At the DFT (r2SCAN) level, CdAl2Se4 (space group Fd-3m) shows a least direct gap in r2SCAN, from whose bands the model starts of 2.16 eV. Experimentally, CdAl2Se4 (I-4) has an optical gap of 2.95 eV (assuming a direct transition, at room temperature, by optical transmittance and reflectance, on a single crystal).
According to DFT (r2SCAN), delafossite AgScO2 (space group R-3m) has a least direct gap in r2SCAN, from whose bands the model starts of 3.24 eV.